We ran r²SCAN on Ba2Cu(AsO4)2 in C2/m and found that its total magnetic moment per atom is 0.0 μ_B/atom.
We ran r²SCAN on Ca2Ni9Ga in Cmmm and found that its total magnetic moment per atom is 0.3 μ_B/atom.
When FeNiRh4Ga2 intermetallic in P4/mmm is calculated with r²SCAN, the total magnetic moment per atom is 0.8 μ_B/atom.
We ran GGA-PBEsol on the (001) surface of CaCrO3 in Pnma (5.2 Å film) (remark: not the ground state) and found that its total magnetic moment per atom is 0.4 μ_B/atom.
When the (110) surface of Co2PtPd intermetallic in P4/mmm (5.6 Å thick film) is calculated with HSE (remark: doubtful: the cells may be in different spin or electronic states, so their differences needn't come from the stated change), the total magnetic moment per atom is 1.4 μ_B/atom.
When Fe2Co4AlSi (iron cobalt aluminum silicide) in R-3m is calculated with r²SCAN, the total magnetic moment per atom is 1.4 μ_B/atom. Measurements on Co2FeAl0.5Si0.5 (alloy, Heusler, Fm-3m) find a saturation moment per atom of 1.38 μB (epitaxial film, low temperature, SQUID magnetometry).
When UHfN2 (uranium hafnium nitride) in R-3m is calculated with r²SCAN, the total magnetic moment per atom is 0.5 μ_B/atom.
When Na4SrBi2 intermetallic in Fd-3m is calculated with HSE06+D3, the total magnetic moment per atom is 0.0 μ_B/atom.
When BeAl2SiN4 in I-42m is calculated with HSE, the total magnetic moment per atom is 0.0 μ_B/atom.
We ran HSE on GdCuO3 in R-3c and found that its total magnetic moment per atom is 0.0 μ_B/atom.
When Ba2IrN2 (barium iridium nitride) in I4/mmm is calculated with r²SCAN, the total magnetic moment per atom is 0.1 μ_B/atom.
When Fe2Pd3CuAl6 intermetallic in P-3m1 is calculated with r²SCAN, the total magnetic moment per atom is 0.0 μ_B/atom.
When Mn2FePt9 in P-3m1 is calculated with DFT-LDA, the total magnetic moment per atom is 1.0 μ_B/atom.
We ran HSEsol on ScCr2Ge2 (scandium chromium germanide) in I4/mmm (-1.5% (001) biaxial strain) and found that its total magnetic moment per atom is 0.0 μ_B/atom.
When SrCa2P2 (strontium calcium phosphide) in P-3m1 is calculated with r2SCAN+rVV10, the total magnetic moment per atom is 0.0 μ_B/atom.
We ran r²SCAN on FeCsIO6 in P312 and found that its total magnetic moment per atom is 0.0 μ_B/atom.
When La4SiTe3 in I4/mmm is calculated with r2SCAN+rVV10, the total magnetic moment per atom is 0.0 μ_B/atom.
We ran GGA-PBEsol on Mn2CoIn intermetallic in F-43m (+2.4% equibiaxial strain in (001), other strain components zero) (remark: doubtful) and found that its total magnetic moment per atom is 0.4 μ_B/atom. When unstrained Mn2CoIn (F-43m) is measured, the saturation moment per atom is 0.475 μB (polycrystal, 5 K, SQUID).
We ran r²SCAN on NaLiZnS2 (sodium lithium zinc sulfide) in P3m1 and found that its total magnetic moment per atom is 0.0 μ_B/atom.
We ran r²SCAN on Re6Cu3KTe3S8 in R3c and found that its total magnetic moment per atom is 0.0 μ_B/atom.
We ran PBEsol+SOC on Ni7Al intermetallic in I4/mmm and found that its total magnetic moment per atom is 0.3 μ_B/atom.
We ran r²SCAN on YNiCuSi2 (yttrium nickel copper silicide) in I-4m2 and found that its total magnetic moment per atom is 0.0 μ_B/atom.
When TiBr2 (titanium bromide) in P-3m1 is calculated with vdW-DF-cx (remark: in its own antiferromagnetic order), the total magnetic moment per atom is 0.0 μ_B/atom.
We ran r2SCAN+rVV10 on Rb2Pa2PuSe6 (rubidium protactinium plutonium selenide) in C2/m and found that its total magnetic moment per atom is 0.7 μ_B/atom.
When RbLiFeSe2 (rubidium lithium iron selenide) in I-4m2 is calculated with r²SCAN, the total magnetic moment per atom is 0.0 μ_B/atom.
When Ti2TaVC4 (titanium tantalum vanadium carbide) in I-4m2 is calculated with r²SCAN, the total magnetic moment per atom is 0.0 μ_B/atom.
When Ca3Ni4Si4 in I-43m is calculated with r²SCAN, the total magnetic moment per atom is 0.0 μ_B/atom.
We ran r²SCAN on Mg4MnPt5 in P4/mmm and found that its total magnetic moment per atom is 0.0 μ_B/atom.
When AlInZn2SeS4 in R3m is calculated with optB86b-vdW, the total magnetic moment per atom is 0.0 μ_B/atom.
We ran r2SCAN+U+rVV10 on C4H6Mn2O6 in P2_1/c and found that its total magnetic moment per atom is 0.0 μ_B/atom.
When CaMnFeC2 (calcium manganese iron carbide) in I-4m2 is calculated with r²SCAN, the total magnetic moment per atom is 0.5 μ_B/atom.
We ran r2SCAN+rVV10 on InTh5Te4 in P2/m and found that its total magnetic moment per atom is 0.0 μ_B/atom.